Computed values

According to r²SCAN+U, Cs7Ni2Cl11 in C2/m has a volume of 32.9 Å³/atom.
At the r²SCAN level, sphalerite-type CdSe shows a volume of 28.9 Å³/atom. In experiments on CdSe (P63mc), the volume is 28.05 Å³/atom (diffraction).
At the GGA-PBEsol level, TiS2 in Pbcn shows a volume of 18.2 Å³/atom. In the lab, TiS2 (C2/m) shows a volume of 39.12 Å³/atom (diffraction).
At the PET-OMAD-S (machine-learned potential) level, zincblende BeS (uniaxial strain ∥ [111]: +3%) shows a volume of 14.5 Å³/atom.
At the GGA-PBE level, LuAlO3 in Cmcm shows a volume of 10.1 Å³/atom.
At the GGA-PBEsol level, CuAl in P213 shows a volume of 13.3 Å³/atom. In the lab, CuAl (C2/m) shows a volume of 14.03 Å³/atom (diffraction).
At the r²SCAN level, SrCu2GeAs in I4mm shows a volume of 18.5 Å³/atom.
According to GGA-PBEsol, LiZnPS4 in I-4 (4.5 GPa) has a volume of 18.6 Å³/atom. In the lab, LiZnPS4 (I-4) at ambient pressure shows a volume of 20.96 Å³/atom (diffraction).
At the WC level, tetragonal MgH2 shows a volume of 10.0 Å³/atom. As measured, it has a volume of 10.27 Å³/atom (diffraction).
At the GGA-PBEsol level, Y2PdCd in Fm-3m shows a volume of 22.8 Å³/atom.
According to LDA, SrRh2 in Fd-3m has a volume of 18.0 Å³/atom.
According to r²SCAN, CoRh8 in I4/mmm has a volume of 13.5 Å³/atom.
At the GGA-PBEsol level, RbYS2 in R-3m shows a volume of 26.4 Å³/atom. In experiments on RbYS2 (R-3m), the volume is 26.95 Å³/atom (302 K, diffraction).
According to r²SCAN+U, CeU2O7 in Cm has a volume of 12.5 Å³/atom.
According to r²SCAN+rVV10, LiAgBr2 in I-42d has a volume of 26.7 Å³/atom.
According to r²SCAN+rVV10, Pt6HgIn5 in Imm2 has a volume of 20.3 Å³/atom.